Formula; Space group; System; Theory; Remark; Result; observed
ordered Sc0.125Ga0.875N; Cm; -; DFT (r2SCAN); -; "r.m.s. amplitude of vibration of nitrogen parallel to the a axis at 298 K 0.065 angstrom; rms displacement of N along the b axis at 298 K 0.065 angstrom; rms thermal displacement of N atoms parallel to c at 298 K 0.065 angstrom"; -
AgPt9V2; P4/mmm; neutral antisite silver on the platinum sublattice (site 3 of 4), 24-atom host supercell; PBEsol+DMFT; -; "max. long-lived d moment (PM state) 1.053 μB; instantaneous d-shell moment (maximum over sites) 2.095 μB"; -
non-crystalline iron-yttrium-cobalt-gallium (48 at.% Fe, 19 at.% Y, 17 at.% Co and 16 at.% Ga); -; -; DFT (r2SCAN); a learned potential made the glass; mass density ρm 6.81 g cm⁻³; -
Li3CaCuN2; Imma; -; DFT (r2SCAN); -; "electric field gradient Vzz at Ca 2.27 ×10²¹ V/m²; EFG asymmetry parameter η at the Ca site 0.90; modulus of the calcium nuclear quadrupole coupling e²Qq/h 2.24 MHz; highest pure quadrupole resonance frequency of calcium 0.438 MHz; electric field gradient Vzz at Cu -10.8 ×10²¹ V/m²; EFG asymmetry parameter η at the Cu site 0.08"; -
I41/amd YSi2(101) on P63mc ZnO(11-20); -; -; r2SCAN+rVV10; -; "minimum interfacial distance 1.67 angstrom; dipole-induced potential shift at the interface -0.886 eV"; -
Si-Na-Zr-Ti-O glass (cation ratio Si:Na:Zr:Ti = 53:26:12:9); -; -; r2SCAN+rVV10; a learned potential made the glass; "Cahill-Pohl lower limit to the thermal conductivity at 300 K 0.94 W m-1 K-1; κ_min (Cahill-Pohl, high-T limit) 1.1 W m-1 K-1; vL 5.04 km/s; transverse elastic wave velocity 2.98 km/s"; -
CoGa2Mn3W2; I4mm; -; MACE-MPA-0 (machine-learned potential); -; heat of formation -0.09 eV atom⁻¹; -
GaN–P0.9Al0.1O2.4 interface; -; -; dielectric-dependent PBE0; a learned potential made the glass; calculated band-gap energy of the gate insulator 9.351 eV; -
film of Pb2OClF (010) on InGaAs2 (001) [zincblende (100)]; -; -; r2SCAN+rVV10; -; "ideal work of separation (W_sep) 0.44 J/m2; minimum interfacial distance 2.45 angstrom; dipole-induced potential shift at the interface -0.41 eV"; -
A15 Ta; -; -; DFT (r2SCAN); -; "unit cell dimension a 5.288 angstrom; crystallographic density Dx 16.25 g cm⁻³; mean distance to the closest neighbouring atom 2.722 angstrom"; "a = 5.295 Å (A15 (beta-W type), 293 K, powder X-ray diffraction); Ta (Im-3m): density 16600 kg/m³, or 16.6 g/cm³ (at STP)"
Ba3SiO; Pnma; -; r2SCAN+rVV10; -; "crystallographic density Dx 4.99 g cm⁻³; signed distance to the hull of all other phases (positive above) -32 meV per atom; cohesive energy 4.32 eV atom⁻¹"; -
Ag5BiF8; I-4m2; -; DFT (r2SCAN); -; "me* in the ab plane 1.2 m_e; electron effective mass along c 3.8 m_e"; -
ordered NiGe0.75Si0.25; P2_1/m; Ni 2p core level, reference: NiAl, in space group 221; DFT (r2SCAN); -; "binding energy relative to the Fermi level 853.19 eV; core-level ΔEb 0.39 eV; ΔBE (initial-state contribution) 0.41 eV; final-state relaxation component of ΔBE -0.02 eV"; -
chalcopyrite GaAlAs2; I-42d; Al vacancy; hybrid DFT (HSE06); further charges may be stable; "(+/-) defect level above the top of the valence band 0.77 eV; (+/-) defect level below the bottom of the conduction band 1.31 eV; (-/2-) defect level above the top of the valence band 0.79 eV; (-/2-) defect level below the bottom of the conduction band 1.28 eV; (2-/3-) defect level above the top of the valence band 1.26 eV; (2-/3-) defect level below the bottom of the conduction band 0.82 eV"; -
AuNiIn; F-43m; on the lattice of AuAgIn; hybrid DFT (HSE06); doubtful: a missing or small moment may come from starting with too little spin, or none; "density of states N(E) averaged over approximately EF ± 0.2 eV 0.499 states/eV per atom; maximum local spin moment 0.000 μB"; -
Co3Zr5; P6_3/mcm; -; DFT (r2SCAN); -; "average Bader charge of Zr 1.08 e; average Bader charge of Co -1.80 e"; -